Measured properties

Na4I2O (I4/mmm, Z = 2, Guinier X-ray powder diffraction) was studied experimentally, and its cell volume equals 350.4 Å³.

As measured, NaNbO2F (Pnma, Z = 4, diffraction) is found to have a cell volume of 237.7 Å³.

As measured, NiS (β, B8, P63/mmc, 4 atoms per cell) is found to have a cell volume of 53.69 Å³.

ThTe (Pm-3m, Z = 1, diffraction) was studied experimentally, and its cell volume equals 56.53 Å³.

As measured, YbMnGe (Pnma, 12 atoms per cell, diffraction) is found to have a cell volume of 250.2 Å³.

As measured, ErNi2Al3 (HoNi2.6Ga2.4 type, P6/mmm, Z = 3) is found to have a cell volume of 284.7 Å³.

As measured, SmSI (R-3m, hexagonal axes, Z = 6, diffraction) is found to have a cell volume of 584.2 Å³.

As measured, KAsW2O9 (P212121, 52 atoms per cell, 293 K, diffraction) is found to have a cell volume of 761.6 Å³.

VSe (NiAs type, P63/mmc, Z = 2, composition may deviate from nominal) was studied experimentally, and its cell volume equals 66.37 Å³.

As measured, Lu2O3 (bixbyite, Ia-3, 80 atoms per cell) is found to have a cell volume of 1124 Å³.

NaMo4O6 (tetragonal, P4/mbm, Z = 2) was studied experimentally, and its cell volume equals 261.3 Å³.

As measured, CsNa2BO3 (Pmmn, Z = 2, diffraction) is found to have a cell volume of 203.3 Å³.

CaCO3 (R-3c, hexagonal axes, 30 atoms per cell, 298 K, diffraction) was studied experimentally, and its cell volume equals 368.7 Å³.

NaSrAs (P-62m, 9 atoms per cell, diffraction) was studied experimentally, and its cell volume equals 243.4 Å³.

As measured, NbN (fcc, Fm-3m, 8 atoms per cell) is found to have a cell volume of 85.18 Å³.

BaTiO3 (tetragonal perovskite, P4mm, Z = 1, 298 K) was studied experimentally, and its cell volume equals 64.32 Å³.

H10C4NClF2 (P21/c, 72 atoms per cell, 293 K, diffraction) was studied experimentally, and its cell volume equals 670.3 Å³.

As measured, Mg (P63/mmc, 2 atoms per cell, 298 K, diffraction) is found to have a cell volume of 46.47 Å³.

As measured, Ca3Al2(SiO4)3 (garnet, Ia-3d, Z = 8) is found to have a cell volume of 1660 Å³.

As measured, NdFeO3 (orthorhombic perovskite, Pnma, 20 atoms per cell, 300 K, Pnma setting, neutron powder diffraction) is found to have a cell volume of 236.4 Å³.

C2H4O3N5 (P-1, 56 atoms per cell, 150 K, diffraction) was studied experimentally, and its cell volume equals 553.5 Å³.

As measured, CrFeAs (P-62m, Z = 3) is found to have a cell volume of 117.5 Å³.

As measured, BaYb2Si3O10 (P21/m, 32 atoms per cell, diffraction) is found to have a cell volume of 424.2 Å³.

Li2Sn5 (P4/mbm, 14 atoms per cell, diffraction) was studied experimentally, and its cell volume equals 329.9 Å³.

As measured, VS2 (P-3m1, 3 atoms per cell) is found to have a cell volume of 51.63 Å³.

As measured, BaS (cubic, Fm-3m, Z = 4) is found to have a cell volume of 257.6 Å³.

Fe2O3 (R-3c, hexagonal axes, Z = 6, powder, Powder XRD) was studied experimentally, and its cell volume equals 301.3 Å³.

As measured, Mn3Ga (tetragonal, I4/mmm, 8 atoms per cell) is found to have a cell volume of 108.5 Å³.

SnTe (B1, Fm-3m, 8 atoms per cell) was studied experimentally, and its cell volume equals 251.8 Å³.

As measured, Sr10(VO4)6Cl2 (apatite, P63/m, Z = 1) is found to have a cell volume of 659 Å³.

As measured, ZrMn2 (MgZn2 type (C14), P63/mmc, 12 atoms per cell) is found to have a cell volume of 180.1 Å³.

As measured, MnTe (B8_1, P63/mmc, 4 atoms per cell) is found to have a cell volume of 100.8 Å³.